Computed values

Crystal	Symmetry	Case	Functional	Remark	Result	experiment
La1 N3 Zn3	P6₃/mmc, hexagonal	-	DFT-HSE06	-	calculated least direct gap 1.90 eV; density 6.69 g/cm³	-
Ca2 F7 Lu1	P1̄, triclinic	-	DFT-r2SCAN	-	volume 12.4 Å³ per atom	-
Ag1 Cd1 P2 Y1	P3m1, trigonal	-	r²SCAN+rVV10	-	density 5.98 g/cm³; energy above competing phases 52 meV/atom; cohesive energy 3.96 eV/atom	-
Cu1 Ru1 W2	I4/mmm, tetragonal	-	DFT-PBEsol	-	lowest optical phonon at the zone centre (negative if imaginary) 84.05 cm⁻¹; resistivity from phonons at 300 K (in the basal plane) 36.78 μΩ cm; resistivity from phonons at 300 K (along c) 96.26 μΩ cm; electron-phonon coupling constant λ 1.570; electrons' mean free path at 300 K 3.352 nm	-
As1 Na1 Se2	C2/c, monoclinic	-	DFT-r2SCAN	-	net moment 0.00 μB per atom	-
caesium hexafluorohafnate	P3̄m1, trigonal	-	DFT-HSE06	-	calculated least direct gap 9.58 eV	-
N4 U2 V1	I4/mmm, tetragonal	no spin	DFT-r2SCAN	-	volume 12.1 Å³ per atom	-
barium cerium oxide	Pnma, orthorhombic	-	DFT-HSE06	-	calculated band gap 4.13 eV	band gap 4.1 eV (optical absorption)
wurtzite zinc telluride	P6₃mc, hexagonal	-1.2% biaxial strain in the (0001) plane	DFT-PBEsol	-	lowest optical phonon at the zone centre (negative if imaginary) 40.85 cm⁻¹; mean lattice thermal conductivity at 300 K 17.66 W/(m K); lattice thermal conductivity across the c axis at 300 K 17.59 W/(m K); mean lattice thermal conductivity at 300 K with a single isotope of each element 18.39 W/(m K)	unstrained ZnTe (F-43m): thermal conductivity 18 W/(m K) (300 K); unstrained ZnTe (cubic, F-43m): thermal conductivity 0.18 W/(cm K), or 18 W/(m K) (300 K)
rutile stannic oxide	P4₂/mnm, tetragonal	started as rutile	PET-OMAD-S (machine-learned potential)	-	volume 12.2 Å³ per atom	volume 11.92 Å³/atom (diffraction)
lanthanum chromium oxide	R3̄c, rhombohedral	double counting: following, kelvin: 600	PBEsol+DMFT at 600 K, paramagnetic	-	gap of the paramagnet by DMFT 2.6 eV; paramagnet's largest lasting local moment along one axis by DMFT 2.9 μB; largest instantaneous local moment along one axis by DMFT 3.02 μB	LaCrO3 (Pnma): band gap 3.21 eV (powder)
Ga1 N4 Sc1 Y2	R3̄m, rhombohedral	-	PET-OMAD-S (machine-learned potential)	without LO-TO splitting	top optical phonon 613 cm⁻¹	-